trigonal Sr$_{13}$Cu$_{2}$S$_{5}$ (P3m1) was studied in r2SCAN meta-GGA, where its theoretical band gap equals 0.00 eV. Within DD-r2SCANH, Mg8Ti3SiO16 (P-4m2) is found to have a theoretical band gap of 7.69 eV. WN (P63/mmc) (at 8 GPa) was studied in r2SCAN meta-GGA, where its theoretical band gap equals 0.00 eV. Within PBE0@PBE, Ruddlesden-Popper Ba2SnO4 (I4/mmm) (at 4.5 GPa) is found to have a theoretical band gap of 5.42 eV. Within r2SCAN+rVV10, monoclinic CsUVO$_{6}$ (P2$_{1}$/c) is found to have a theoretical band gap of 2.40 eV. orthorhombic YBiF$_{6}$ (Amm2) was studied in HSE06 hybrid DFT, where its theoretical band gap equals 6.33 eV. Within r2SCAN meta-GGA, ScMn6GaGe5 (P-6m2) is found to have a theoretical band gap of 0.00 eV. Within HSEsol, monoclinic Li$_{2}$BaMg$_{2}$Te$_{4}$ (P2/m) is found to have a theoretical band gap of 2.72 eV. Within r2SCAN+rVV10, trigonal Pb(BF$_{4}$)$_{2}$ (P-3m1) is found to have a theoretical band gap of 6.50 eV. Within HSE06 hybrid DFT, KPN₂ (I-42d, #122) is found to have a theoretical band gap of 5.27 eV. Within PBE0@PBE, monoclinic Cd$_{3}$ZnSn$_{2}$O$_{8}$ (Pm) is found to have a theoretical band gap of 2.77 eV. Within rVV10, a sheet of MoSeTe (R3m) (2 layers) is found to have a theoretical band gap of 0.70 eV. LuAgF4 (Cm) was studied in HSE06 hybrid DFT, where its theoretical band gap equals 4.46 eV. Within HSE06 hybrid DFT, a two-dimensional (2D) nanosheet of alpha-GeSe (4 layers) is found to have a theoretical band gap of 1.33 eV. As measured, GeSe (Pnma) has a band gap of 1.26 eV (nanostructure, 4 layers, diffuse reflectance). Within GW (G₀W₀@r2SCAN), orthorhombic ScO(OH) (Cmc2$_{1}$) is found to have a theoretical band gap of 7.32 eV. Y2Os3Be (R-3m) was studied in r2SCAN meta-GGA, where its theoretical band gap equals 0.00 eV. Li3InBr6 (C2/m) was studied in r2SCAN+rVV10, where its theoretical band gap equals 2.97 eV. orthorhombic K$_{2}$ZnO$_{2}$ (Ibam) was studied in r2SCAN+rVV10, where its theoretical band gap equals 2.69 eV. orthorhombic perovskite NaSbO$_{3}$ was studied in HSE06@PBE, where its theoretical band gap equals 2.81 eV. Experimentally, NaSbO3 (ilmenite, R-3) has a band gap of 3.6 eV. orthorhombic Mn$_{4}$O$_{3}$S (I222) was studied in DFT (PBE), where its theoretical band gap equals 0.68 eV. CsKCd3O4 (Cm) was studied in r2SCAN meta-GGA, where its theoretical band gap equals 1.03 eV. HgCdAsBr2 (P21/c) was studied in HSE06 hybrid DFT, where its theoretical band gap equals 2.05 eV. Within DFT (PBE), orthorhombic WGeSi (Cmcm) (+1.6% uniaxial strain along [100]) is found to have a theoretical band gap of 0.00 eV. Within r2SCAN meta-GGA, monoclinic B$_{2}$O$_{3}$ (Cc) is found to have a theoretical band gap of 7.21 eV. In experiments on B2O3 (amorphous), the optical gap is 7.2 eV. Within r2SCAN+rVV10, Pt4SbTe3 (Pm) is found to have a theoretical band gap of 0.00 eV. Within DFT (PBE), tetragonal YBi$_{2}$O$_{4}$Cl (P4/mmm) is found to have a theoretical band gap of 1.46 eV. As measured, YBi2O4Cl (P4/mmm) has an optical gap of 2.5 eV (from a Tauc plot that assumes an indirect gap, at an unstated temperature, by diffuse reflectance, on a powder). hexagonal La$_{3}$Ga (P6$_{3}$/mmc) was studied in r2SCAN meta-GGA, where its theoretical band gap equals 0.00 eV. Measurements on La3Ga (Cu3Au type, Pm-3m) find a band gap of 0 eV (a metal, no gap). triclinic ZrCCl$_{8}$ (P-1) was studied in r2SCAN+rVV10, where its theoretical band gap equals 4.01 eV. Within HSE06 hybrid DFT, rhombohedral NaIn(CO$_{3}$)$_{2}$ (R-3) is found to have a theoretical band gap of 5.44 eV. orthorhombic ordered InP$_{0.4}$Sb$_{0.6}$ (Imm2) was studied in DFT (PBEsol), where its theoretical band gap equals 0.00 eV. Within HSE06 hybrid DFT, monoclinic Sr$_{2}$DyNbO$_{6}$ (P2$_{1}$/c) (remark: 4f levels left out) is found to have a theoretical band gap of 4.87 eV. rock-salt ScP (Fm-3m) was studied in PW91, where its theoretical band gap equals 0.00 eV. Measurements on it find a band gap of 1.1 eV (p to d gap).